Calculated properties

| Compound | Space group | System | Functional | Result | lab value |
|---|---|---|---|---|---|
| Pd3InPbSe2 | R-3m | - | r2SCAN | density 9.09 g/cm³; energy above competing phases 78 meV/atom; cohesive energy 3.69 eV/atom; states at Fermi level 0.71 per eV per atom | - |
| InAl3Sb4 | R3m | - | PBEsol | density 4.632 g/cm³; mean distance to the nearest neighbour 2.684 Å; lattice constant a 4.423 Å; lattice constant c 43.34 Å; mean distance from the Sb site to its 4 nearest neighbours 2.710 Å | - |
| SrRhH7 | C2 | - | r2SCAN | density 3.79 g/cm³; cohesive energy 2.96 eV/atom | - |
| chalcopyrite CdSnP2 | I-42d | - | r2SCAN with independent particles and r2SCAN's gap, where absorption reaches 1 per μm | photon energy at which absorption reaches 1 per μm 0.94 eV | - |
| FeWCl6 | R3 | - | r2SCAN+U+rVV10 | density 4.27 g/cm³ | - |
| ordered Rb1.5Li1.5As | R-3m | - | r2SCAN+rVV10 | computed least direct gap 1.61 eV | - |
| PbSiP | P-3m1 | - | optB86b-vdW | density 6.16 g/cm³; energy above competing phases 42 meV/atom; states at Fermi level 0.24 per eV per atom | - |
| AlH3 | R-3c | at 15 GPa | PBE0 | computed smallest direct gap 5.752 eV | AlH3 (R-3c) at ambient pressure: optical gap = 3.72 eV (powder, UV-vis diffuse reflectance absorption edge) |
| CuAu-ordered In0.5Ga0.5P | - | ε_biax = -2% in the (001) plane | LDA | hole mass (harmonic mean over directions) 0.167 m_e; energy relative to the unstrained cell 6.753 meV/atom; mean in-plane stress, positive in tension -2.486 GPa | - |
| xenotime-type ScAsO4 | - | - | PBE | computed band gap 3.5 eV | - |
| MgC2O4 | P21/c | - | PBE | magnetic moment 0.0 μB per atom | - |
| PbTaS2 | P6_3/mmc | - | r2SCAN | density 8.58 g/cm³; energy above competing phases -19 meV/atom; cohesive energy 5.18 eV/atom; states at Fermi level 0.30 per eV per atom | - |